Calculated properties

According to PBEsol+DMFT at 600 K, paramagnetic, AcNiO₃ [Pm3̄m] has a mass enhancement m*/m from DFT+DMFT of 2.6, a linear specific-heat coefficient γ (DMFT, per f.u.) of 7.9 mJ/(mol K²), a largest DMFT instantaneous on-site magnetic moment (z component) of 1.34 Bohr magnetons, a largest long-lived local moment along one axis in paramagnetic DMFT of 0.5 Bohr magnetons and an energy gap from paramagnetic DMFT of 0.0 eV.
According to PBEsol, ScAsO₄ [I4₁/amd] (on the lattice of YAsO4) has a mean NN distance of 1.830 angstrom and a Sc-site bond length averaged over the 8 nearest neighbours of 2.317 angstrom.
At the PBE level, Li₂ZrN₂ [P3̄m1] (+1.6% biaxial strain in the (0001) plane, other dimensions held) shows an electron effective mass m* of 0.80 m0.
According to r2SCAN+rVV10, Li₅Sn₂ [R3̄m] has an enthalpy of formation of -0.44 eV per atom. In the lab, it shows a formation enthalpy of -282 kJ/mol (δ).
According to r2SCAN, C54 TiGe₂ has a spectral bandwidth of optical hyperbolicity of 0.00 eV, a C*ab of 3, a L* value of 77, an a* value of 0.00, a b* of -3 and a minimum plasma energy over polarizations of 4.91 eV.
According to r2SCAN, Ba₂CuAsS [P6₃/mmc] has an atomic volume of 28.2 Å3/atom.
According to r2SCAN, of the electrons alone, at long wavelengths, SeO2 [Ama2] has an index of refraction of 1.944 and a birefringence magnitude of 0.418. Measurements on SeO2 (P42/mbc) find a refractive index of 1.76 (at 589 nm) and a size of the birefringence of 0.03 (at 589 nm).
At the r2SCAN+rVV10 level, AlSbO4 [Pnc2] shows a magnetization M of 0.00 μB per atom.
According to PET-OMAD-S (machine-learned potential), HfZr₂NbN₄ [P6̄m2] has a min. optical phonon freq. at Γ (imag. as negative) of 99.19 cm⁻¹.
According to r2SCAN, Y2ScAlO6 [P21/c] has a crystal density of 5.12 g/cm3, an energy relative to competing phases of 31 meV per atom and a cohesive energy of the solid of 7.02 eV per atom.
According to r2SCAN+rVV10, PbNb₆Se₈ [P3̄] has a crystal density of 7.61 g/cm3, an energy relative to competing phases of 4 meV per atom, a cohesive energy of the solid of 5.31 eV per atom and a density of states at the Fermi level of 0.16 per eV per atom.
According to PBEsol, Mg2HgSeTe2 [I-4m2] has a Debye temperature ΘD from the average sound velocity of 170.3 K.
At the vdW-DF-C09 level, Ti₂RuFeO₆ [R3] shows a computed band gap of 0.59 eV.
At the r2SCAN level, ε-HfH₂ (+0.8% biaxial strain in the (001) plane) shows an atomic volume of 8.7 Å3/atom. Experimentally, unstrained HfH2 (I4/mmm) has a volume of 8.77 Å³/atom (diffraction).
According to r2SCAN, Na₂TlBO₃ [Pmmn] has a conduction-band density of states effective mass of 1.60 m0, a m*e along the lightest axis of 0.31 m0, an electron effective mass in the heaviest direction of 4.75 m0, an energy of the next band above the CBM at the same k-point, relative to the CBM of 0.00 eV, a density of states effective mass of holes mdh of 1.94 m0 and a lowest hole effective mass in any crystal direction of 0.41 m0.
At the PBEsol+DMFT at 600 K with a fixed double counting, paramagnetic level, KNaMn₄P₄ [P4/mmm] (double counting: fixed, kelvin: 600) shows an energy gap from paramagnetic DMFT of 0.0 eV, a largest long-lived local moment along one axis in paramagnetic DMFT of 3.0 Bohr magnetons and a largest DMFT instantaneous on-site magnetic moment (z component) of 3.28 Bohr magnetons.
According to PBEsol, Ga3P2Sb [P3m1] has a bulk elastic modulus of 69 GPa.
At the PBEsol level, Al₃NP₂ [P3m1] shows a min. optical phonon freq. at Γ (imag. as negative) of 86.70 cm⁻¹.
At the PBE+D3(BJ) level, a 2D sheet of WMoS₄ [Pmmn] (1 layer) shows an energy of cleavage of 0.54 J m-2.
At the r2SCAN level, Na2TaNbO6 [P21/c] shows a high-frequency dielectric constant of 5.14, a lowest optical phonon frequency of -92 cm⁻¹, a frequency of the highest optical mode at the Γ point (LO–TO splitting included) of 930 cm⁻¹, a largest principal refractive index of 2.28 and a largest principal value of Z*(Ta) of 8.78 e.
According to PBE, BaSrTi₂O₆ [Fm3̄m] has an enthalpy of formation of -3.11 eV per atom.
According to PBEsol on HSE06 bands with spin–orbit coupling, antifluorite Li₂S (+1.5% biaxial strain in the (110) plane) has an isotropically averaged electron mobility μe at 300 K of 120.4 cm²/(V s), a mean μe in the strained plane at 300 K of 122.9 cm²/(V s) and a 300 K electron mobility, perpendicular to the plane of strain of 115.3 cm²/(V s).
At the PBE level, SrPt2Cd [Cmcm] shows a crystal density of 10.95 g/cm3, an energy relative to competing phases of 168 meV per atom, a cohesive energy of the solid of 3.87 eV per atom and a density of states at the Fermi level of 0.55 per eV per atom.
According to PBEsol, Sr₃PbSe₄ [Pm3̄m] has a birefringence n∥ − n⊥ relative to the optic axis of 0.000.